| Formula | Space group | System | Theory | Remark | Result | observed |
|---|---|---|---|---|---|---|
| MoHfCN | P3m1 | (11$\bar{2}$0) face, d$_{slab}$ = 5.9 Å | PBEsol | - | electronic density of states near the Fermi level (within about 0.2 eV) 0.606 states/eV per atom | - |
| α-LaC$_{2}$ | - | - | r²SCAN | - | electronic density of states near the Fermi level (within about 0.2 eV) 0.315 states/eV per atom; Fermi velocity averaged over the Fermi surface 7.709 10⁵ m/s; direction-averaged Drude plasma frequency 5.873 eV; bare in-plane plasma frequency ω$_{p}$,ab 5.383 eV; Drude plasma energy ħω_p along the c axis 6.747 eV; orientationally averaged ρλ figure of merit 12.47 10⁻¹⁶ Ω m² | - |
| CaCN$_{2}$ | R$\bar{3}$m | under 10 GPa | PET-OMAD-S (machine-learned potential) | - | atomic volume 12.7 Å^3/atom | CaCN2 (R-3m) at ambient pressure: volume = 14.54 Å³/atom (diffraction) |
| AlReSi | I4mm | - | HSE06 | - | theoretical VBM–CBM gap 0.79 eV | - |
| IrPd$_{5}$Te$_{4}$ | C2 | - | r2SCAN+rVV10, from the optical spectrum | - | ħω_p (Drude) 2.96 eV | - |
| BeZrB | P6$_{3}$/mmc | - | r²SCAN | - | atomic volume 11.7 Å^3/atom | - |
| K2Li2SiSe4 | C222 | - | r²SCAN | - | formation energy -1.21 eV atom⁻¹ | - |
| B2O3 | Pc | - | r²SCAN | - | theoretical minimum direct band gap 7.28 eV | - |
| Al$_{2}$NP | Pmc2$_{1}$ | - | PBE | doubtful | static ε$_{r}$ 12.1 | - |
| Mg$_{2}$NaPBr$_{2}$ | P$\bar{3}$m1 | - | G0W0 from r2SCAN | - | theoretical difference between the direct and fundamental G0W0 band gaps without excitonic effects 0.06 eV | - |
| hcp Zn | - | (0001)-plane biaxial strain: +1.2% | r²SCAN | - | atomic volume 14.3 Å^3/atom | unstrained Zn (P63/mmc): volume = 15.21 Å³/atom (diffraction) |
| Hf$_{2}$Si | I4/mcm | keeping the Ta$_{2}$Si lattice | PBE | - | theoretical VBM–CBM gap 0.00 eV | - |
| c-BP | - | under 6 GPa | LDA | - | m$_{h}$* (harmonic average over directions) 0.280 m_e | - |
| ZnBe2Pt2S5 | Imm2 | - | HSEsol | - | magnetic moment 0.00 μ_B/atom | - |
| LiYGe | P6$_{3}$mc | - | PBEsol | - | lowest Γ-point phonon frequency excluding acoustic modes (imaginary reported as negative) 33.84 cm-1 | - |
| TaCdSbO$_{6}$ | P312 | - | HSE06 | - | theoretical VBM–CBM gap 4.13 eV | - |
| MoN | Pm-3m | - | r²SCAN | - | formation energy -0.44 eV atom⁻¹ | MoN (phase not stated): formation enthalpy = -17 kcal/mol |
| GaAg$_{2}$Au | P$\bar{6}$m2 | - | PBEsol | - | elastic stiffness coefficient c$_{44}$ 30.15 GPa; direction-averaged Drude plasma frequency 7.073 eV; bare in-plane plasma frequency ω$_{p}$,ab 7.225 eV; Drude plasma energy ħω_p along the c axis 6.758 eV; orientationally averaged ρλ figure of merit 11.19 10⁻¹⁶ Ω m²; basal-plane resistivity scaling figure of merit (ρ$_{0λ}$) 10.22 10⁻¹⁶ Ω m² | - |
| α-LiIO$_{3}$ | - | - | r2SCAN+D4 | - | formation energy -1.04 eV atom⁻¹ | formation enthalpy = -120.31 kcal/mol (298 K) |
| Ba2OS | P4/nmm | - | the Bethe-Salpeter equation (on r2SCAN's bands) | - | lowest singlet exciton binding energy from the Bethe–Salpeter equation 0.355 eV; energy of the first bright exciton relative to the lowest singlet exciton 130 meV; first bright exciton's total oscillator strength 0.68 per nm³; singlet–triplet energy gap ΔE$_{ST}$ 13.0 meV | - |
| L11 CuPt | - | under 20 GPa | PBEsol | - | relative change in volume ΔV/V$_{0}$ -6.996 % | - |
| Ga$_{4}$SrAs$_{4}$ | P$\bar{3}$m1 | - | HSE06 | - | theoretical VBM–CBM gap 0.50 eV | - |
| AgRbBr$_{2}$ | P$\bar{3}$m1 | - | PBE | - | formation energy -1.06 eV atom⁻¹ | - |
| Cr$_{3}$Mo$_{2}$Si | P6$_{3}$/mmc | double counting: fixed, kelvin: 600 | PBEsol+DMFT at 600 K with a fixed double counting, paramagnetic | - | band gap of the paramagnetic state from DMFT 0.0 eV; DFT+DMFT mass enhancement factor 1.2; γ$_{DMFT}$ per f.u. 16.1 mJ/(mol K²); largest screened local moment along one axis from paramagnetic DMFT 0.2 μ_B; largest DMFT instantaneous local moment m$_{inst}$ along the spin quantisation axis 1.93 μ_B | - |
| Li3CoO4 | P-1 | - | a learned potential, quasi-harmonic to first order, on a structure that the potential relaxed and DFT didn't | - | average linear thermal expansion coefficient at room temperature (machine-learning potential) 19.4 ppm/°C; average Grüneisen parameter at room temperature from a machine-learning potential 1.44; constant-volume temperature derivative of pressure at room temperature from a machine-learned force field 5.46 MPa/K | - |
| AlScN$_{2}$ | P4/mmm | - | HSE06 | - | theoretical direct gap E$_{g}$,dir 1.825 eV | - |
| HfN | Fm-3m | on the lattice of HfC | PBEsol | - | electronic density of states near the Fermi level (within about 0.2 eV) 0.328 states/eV per atom; Fermi velocity averaged over the Fermi surface 10.34 10⁵ m/s; direction-averaged Drude plasma frequency 8.823 eV; orientationally averaged ρλ figure of merit 6.835 10⁻¹⁶ Ω m² | HfN (Fm-3m): plasma energy = 7.3 eV (film, 295 K, Drude-Lorentz fit to published optical spectra) |
| Cd$_{3}$MgO$_{4}$ | Pmn2$_{1}$ | - | a calculation of effective masses (r2SCAN on HSE06's structure, without spin-orbit coupling) | - | m$_{h}$* along the lightest direction 1.71 m_e; hole effective mass in the heaviest direction 3.95 m_e; energy separation to the next band at the valence band maximum 0.04 eV; smallest splitting between the lowest and next conduction bands near the conduction band minimum 3.74 eV; minimum splitting between the top two valence bands near the VBM 0.00 eV; average effective mass of the heavier carrier (r2SCAN) 2.55 m_e | - |
| zincblende CdS | F$\bar{4}$3m | - | r2SCAN+rVV10 | - | G-modulus 16 GPa; elastic modulus (E) 44 GPa | CdS (P63mc): shear modulus = 15 GPa, Young's modulus = 45 GPa |
| Pt$_{4}$CoFe$_{11}$ | P$\bar{4}$m2 | - | r²SCAN | - | maximum on-site magnetic moment 3.16 μ_B; net magnetization 2.04 T; modulus of the electron spin polarization P(E$_{F}$) 39 %; E(lowest non-FM order) − E(FM) 132 meV per magnetic atom | - |
| AgLiO | I4/mmm | - | G0W0 with spin-orbit coupling | - | theoretical VBM–CBM gap 2.62 eV | - |
| Na4CaO3 | P-1 | - | r²SCAN | - | volumetric mass density 2.42 g/cc; energy relative to competing phases 80 meV atom⁻¹; atomization energy per atom 3.61 eV atom⁻¹ | - |